Crystal  Space group  System  lab value  Functional  Result
LiNi3N  Cmcm  -  -  r2SCAN  average volume per atom 10.0 Å³/atom
TiSiO4  Cmmm  -  -  PBE  conduction-band effective mass 0.83 m_e
chalcopyrite Sb2SiZn  -  -  -  r²SCAN+rVV10  conduction-band effective mass 0.24 m_e
F6MgPd  R-3  -  -  PBEsol  calculated smallest direct gap 1.93 eV
ordered In0.2Ga0.8P  I-4m2  at the lattice parameters of InGa4As5  -  r2SCAN  hole eff. mass (directional harmonic avg.) 0.169 m_e
Bi2Se2Te  -  freestanding sheet, parallel bilayer, Se-on-Te stacking  -  LDA  interlayer binding energy E_b of the two sheets 0.331 J m-2
ordered Na0.5Li2.5N  P6/mmm  -  Na0.5Li2.5N (Pm): volume = 13.75 Å³/atom (diffraction)  r2SCAN  average volume per atom 12.1 Å³/atom
wurtzite TeZn  -  pressure: 4.5 GPa  TeZn (P63mc): band gap = 2.3 eV (nanostructure, micro-photoluminescence of single nanowires at room temperature)  PBEsol  calculated electronic band gap 1.61 eV
ilmenite-type AgO3Sb  -  -  -  r2SCAN  crystallographic density D_x 6.67 g/cm³; energy relative to competing phases 19 meV/atom; cohesive energy per atom 3.92 eV/atom
Al4LiPt2  R-3m  -  -  r2SCAN  smallest eigenvalue of the plasma frequency tensor 7.35 eV; total solar absorptance of a smooth, flat surface 22 %; plasmonic quality factor −ε_1/ε_2 at 633 nm 3.76; reflectivity R(λ = 633 nm) 87 %; luminous transmittance in daylight (10 nm film) 68 %
Rb2InH2(BH4)  P21/m  -  -  r2SCAN  calculated electronic band gap 1.21 eV
BNTe3  P321  -  -  r2SCAN  crystallographic density D_x 5.21 g/cm³; energy relative to competing phases 63 meV/atom; cohesive energy per atom 4.05 eV/atom
AlBAs2  P-4m2  -  -  PBEsol  average volume per atom 18.0 Å³/atom
zinc-blende CTi  -  (110) surface, thickness t = 8.3 Å  -  PBE  conduction band minimum below the vacuum level 3.33 eV
ScAl3  Pm-3m  on the lattice of ScPt3  -  PBE  calculated electronic band gap 0.00 eV
AuH3K  I4/mmm  -  -  r2SCAN  crystallographic density D_x 5.51 g/cm³; energy relative to competing phases -6 meV/atom; cohesive energy per atom 2.49 eV/atom
CNbV  I-4m2  at the lattice parameters of VMoC  -  PBEsol  average nearest-neighbor distance ⟨d_NN⟩ 1.994 Å; average Nb-site bond length (3 nearest neighbors) 2.063 Å
K2PdP2  Cmcm  -  density = 3.142 g/cm³ (K2PdAs2 type, X-ray)  r²SCAN+rVV10  crystallographic density D_x 3.19 g/cm³; energy relative to competing phases -64 meV/atom; cohesive energy per atom 3.30 eV/atom
Ca2N  R-3m  (0001) biaxial strain, ε = +0.75%  -  revPBE  lowest optical phonon frequency at Γ (imaginary shown as negative) 163.7 cm-1
wurtzite CSi  -  (10-10) biaxial strain, ε = +1%  -  PET-OMat-S+D3(BJ) (machine-learned potential)  strain energy E_s 3.492 meV/atom; average in-plane normal stress (+ tensile, − compressive) 5.335 GPa
rhombohedral Cl3CsGe  -  -  -  r²SCAN+rVV10  phonon-renormalised electron mass (Fröhlich polaron) 1.074 m_e; m_pol* (large hole polaron) 0.341 m_e; dimensionless Fröhlich parameter α (electrons) 3.07; large-polaron binding energy E_p (electrons) 78.8 meV; dimensionless Fröhlich parameter α (holes) 1.97; large hole polaron binding energy 49.8 meV
rhombohedral BiAlO3  R3c  -  -  r2SCAN  E_form -2.27 eV/atom
Mg3NF3  Pm-3m  -  -  HSE06  calculated electronic band gap 5.36 eV
δ-Pd2Al3  P-3m1  -  -  optB86b-vdW  E_form -0.77 eV/atom
ZrTe3  P21/m  -  -  r²SCAN+rVV10  E_exfol 23.2 meV/Å^2; exfoliation energy without dispersion correction 6.9 meV/Å^2
ZnBe(CN2)2  Cm  -  -  r2SCAN  calculated electronic band gap 3.62 eV
PbSnO3  R3c  -  PbSnO3 (Fd-3m): volume = 15.39 Å³/atom (diffraction)  PBE  average volume per atom 14.2 Å³/atom
antifluorite Na2S  Fm-3m  +1% biaxial strain in the (001) plane  -  HSE06@PBE  calculated smallest direct gap 3.427 eV
delafossite CuO2Rh  R-3m  (0001) biaxial strain, ε = +0.8%  unstrained CuO2Rh (R-3m): volume = 11.71 Å³/atom (diffraction)  optB88-vdW  average volume per atom 12.3 Å³/atom
CoO3Y  Pnma  -  -  r2SCAN  ε_s 17.1
Ir3Mn2Re  P4/mmm  -  -  r2SCAN  net magnetization 0.00 Bohr magnetons per atom
ordered CdSe0.5S0.5  Pmc2_1  -  -  HSE06  calculated electronic band gap 1.79 eV